Calculated properties

Compound	Symmetry	System	Functional	Calculated band gap [eV]	experiment
Rb2Li2ZrSe4	C2/m	-	HSE	1.7	-
Te2SeO7	Pmn21, No. 31	-	HSE	4.5	-
Na7O2I3	I4/mmm, No. 139	-	HSE	3.6	-
hexagonal Ni3Sn	-	-2.4% uniaxial strain along [1-100]	HSE	0.0	unstrained Ni3Sn (P63/mmc): band gap 0 eV (metallic, no gap)
TaO2F	Cc, No. 9	-	HSE	4.3	TaO2F (Pm-3m): optical gap 4.1 eV (powder, diffuse reflectance)
Lu-Sc-Al compound Lu3ScAl8	R3m, No. 160	-	r²SCAN	0.0	-
Ba4Sc3TcO12 (barium scandium technetium oxide)	Im-3m, No. 229	-	HSE	1.4	-
Li2MgBr4 (lithium magnesium bromide)	Cmmm, No. 65	+0.75% shear strain between [100] and [001]	PBE0	6.5	-
CdI2-type HfS2	-	-	GW (G0W0 from r²SCAN)	2.2	band gap 2.01 eV (CdI2-type layered hexagonal, single crystal, 300 K, optical absorption)
Y0.625Gd0.375NbO4	C2/c, No. 15	random-alloy phase	HSE	5.2	-
Cs3InSb2 (cesium indium antimonide)	Ibam, No. 72	-	HSE	1.2	-
Ta-Ni compound TaNi	P4/nmm, No. 129	+0.75% biaxial strain in the (001) plane	LDA	0.0	-
TlBiS2 (thallium bismuth sulfide)	R-3m, No. 166	-	HSE06 with spin-orbit coupling	0.3	band gap 0.4 eV
ZnBe3Mo4N8 (zinc beryllium molybdenum nitride)	Pm, No. 6	-	GGA-PBEsol	0.8	-
Ga3Al6Sb5As4	C2	-	HSE	1.7	-
In2O3 (indium oxide)	Pnma, No. 62	-	HSE	1.7	In2O3 (Ia-3): band gap 2.8 eV (indirect)